Simulation summary

MS-B86bl gives lead substituting for silver in Mg8LaAg4 in I4/mmm, #139 (dopant: Pb, 25%) a N(E) within ~0.4 eV of EF of 0.418 states/eV per atom.
r2SCAN meta-GGA gives Ca2YSnN in P4/mmm a solar absorptance αs (opaque) of 63 %, a T_vis of a 10 nm film of 39 %, a spectral extent of optical hyperbolicity of 0.00 eV and a mean imaginary part of the interband dielectric function from 800 to 2500 nm of 9.3.
r2SCAN meta-GGA predicts that Mg15Sb in P-6m2, #187 has a mean Mg Bader volume of 16.1 Å^3 and a mean Sb Bader volume of 50.9 Å^3.
r2SCAN meta-GGA gives tetragonal strontium titanate in I4/mcm, #140 a shear modulus of elasticity of 113 GPa, an E-modulus of 282 GPa, a Poisson's ratio σ of 0.25, a crystal density of 5.11 g/cm^3, a bulk modulus B of 187 GPa and an elastic anisotropy index Aᵁ of 0.01. In the lab, SrTiO3 (Pm-3m) shows a Young's modulus of 285 GPa, a Poisson's ratio of 0.24 and a bulk modulus of 179 GPa. In the lab, SrTiO3 (perovskite, Pm-3m) shows a shear modulus of 117 GPa (isotropic aggregate) and a density of 5.12 g/cm³ (from unit-cell volume).
r2SCAN with HSE06 band edges predicts that interstitial Li in zircon-type ScPO4 in I41/amd (remark: further charges may be stable) has a photoluminescence linewidth at room temperature for recombination of a valence-band hole with the defect in charge state 0 of 0.70 eV.
r2SCAN+rVV10 gives Tl3HBr4 in Pmn2_1, #31 a formation energy relative to the convex hull of 50 meV/atom, a cohesion energy of 2.65 eV atom⁻¹, a crystal density of 6.36 g/cm^3 and a formation enthalpy with spin-orbit coupling of -0.675 eV atom⁻¹.
r2SCAN with HSE06 band edges gives N on O's site in CaSe2O5 in Pbca (site 8c at 0.24 0.13 0.77, in the growth that favours it most) a formation energy at the VBM for charge state +3 of 2.06 eV, a formation energy at the VBM for charge state +2 of 2.46 eV, a formation energy at the VBM for charge state +1 of 2.97 eV, a formation energy at the VBM for charge state 0 of 3.91 eV and a formation energy at the VBM for charge state -1 of 5.70 eV.
r2SCAN meta-GGA gives SrFePdAs2 in I-4m2, #119 a shear modulus of elasticity of 25.4 GPa, an E-modulus of 67.1 GPa, a Poisson's ratio σ of 0.32, a crystal density of 6.55 g/cm^3, a bulk modulus B of 58.7 GPa and an elastic anisotropy index Aᵁ of 1.1.
r2SCAN+rVV10 shifted to the HSE06 gap gives Rb2TlGe2Cl7 in C2/m, #12 a calculated E_onset − Eg of 0.02 eV, an absorption threshold for vertical transitions at α = 10 μm⁻¹ of 3.00 eV, a linear absorption coefficient (direct transitions, 589 nm) of 0.00 per μm and a maximum theoretical PV efficiency for a 0.5-micrometer-thick absorber (direct absorption only) of 17.2 %.
r2SCAN meta-GGA predicts that MgAg6Zn5 in Immm, #71 has an elastic modulus c44 of 65.0 GPa, an elastic modulus c55 of 11.6 GPa and an elastic modulus c66 of 62.6 GPa.
r2SCAN+rVV10 gives amorphous Ta50Ti50 oxide (remark: a learned potential made the glass; this method failed its lab check; its conductivities tend to be low) a thermal conductivity (Allen-Feldman, 300 K) of 0.840 W/(m K) and a thermal diffusivity a (T = 300 K) of 0.345 mm²/s.
rev-vdW-DF2 predicts that SrAg2SiS3Se in P1, #1 (remark: doubtful: it includes the strain energy of another functional's geometry) has a ΔHf of -0.90 eV atom⁻¹.
r2SCAN meta-GGA gives K4Mg3H10 in I4/mmm a shear modulus of elasticity of 25.0 GPa, an E-modulus of 58.8 GPa, a Poisson's ratio σ of 0.18, a crystal density of 1.69 g/cm^3, a bulk modulus B of 30.3 GPa and an elastic anisotropy index Aᵁ of 0.21.
r2SCAN + SOC gives Ca4PNSe in Cmcm an a-axis Seebeck coefficient αa (undoped, T = 600 K) of -212 μV K⁻¹, an a-axis Seebeck coefficient αa (undoped, T = 900 K) of -148 μV K⁻¹, a thermopower S (undoped, b direction, 600 K) of -94 μV K⁻¹, a thermopower S (undoped, b direction, 900 K) of -98 μV K⁻¹, a c-axis Seebeck coefficient αc (undoped, T = 600 K) of -196 μV K⁻¹ and a c-axis Seebeck coefficient αc (undoped, T = 900 K) of -141 μV K⁻¹.
r2SCAN+rVV10 predicts that Cd3TeSe2 in Cc, #9 has an atomic volume of 30.3 Å^3/atom.
r2SCAN meta-GGA gives CrPt2Si3 in Pmc2_1, #26 an EFG tensor eigenvalue Vzz for Cr of -3.59 ×10²¹ V/m², an electric field gradient asymmetry η at the chromium nucleus of 0.49, an absolute value of eQV_zz/h at the chromium nucleus of 13.0 MHz and a maximum chromium nuclear quadrupole resonance (NQR) frequency of 6.76 MHz.
GGA-PBEsol gives GaAlP2 in R3m, #160 (remark: without LO-TO splitting) a highest Γ-point phonon frequency of 457 cm^-1.
r2SCAN meta-GGA gives Sr2Pt4AgAs3 in P-4m2 an EFG tensor eigenvalue Vzz for Sr of 0.46 ×10²¹ V/m², an electric field gradient asymmetry η at the strontium nucleus of 0.84, an absolute value of eQV_zz/h at the strontium nucleus of 3.36 MHz, a maximum strontium nuclear quadrupole resonance (NQR) frequency of 0.527 MHz, an EFG tensor eigenvalue Vzz for Ag of 3.50 ×10²¹ V/m² and an electric field gradient asymmetry η at the silver nucleus of 0.00.
r2SCAN meta-GGA predicts that Na3Pb2US6 in C2/m, #12 has a shortest U–S bond length of 2.63 angstrom, a shortest Na–S bond length of 2.86 angstrom and a shortest Pb–S bond length of 2.93 angstrom.
r2SCAN meta-GGA predicts that a neutral La-on-Ti antisite (site 1 of 3) in LiLa4Ti3O12 in P-1 (40-atom cell) has a N(E) within ~0.4 eV of EF of 0.114 states/eV per atom, a spin polarisation near the Fermi level of 58.24 %, a total magnetic moment per cell of 1 μ_B and a largest atomic spin magnetic moment of 0.227 μ_B.
r2SCAN meta-GGA predicts that BaAg2 in Imma has an atomic volume of 28.4 Å^3/atom. As measured, it has a volume of 27.99 Å³/atom (293 K, diffraction).
r2SCAN meta-GGA predicts that MgZr3 in Pmmn, #59 has an interband ε2 at 3 eV of 16 and an interband ε2 at 5 eV of 5.7.
r2SCAN+rVV10 gives the tetragonal FePt(001)/cubic MgAl2O4(110) interface a minimum distance across the interface d_min of 2.01 angstrom and an interface dipole of 1.08 eV.
r2SCAN+rVV10 gives Na2Cu2PuTe4 in C2/m a shortest Cu–Te bond length of 2.63 angstrom, a shortest Pu–Te bond length of 3.04 angstrom and a shortest Na–Te bond length of 3.22 angstrom.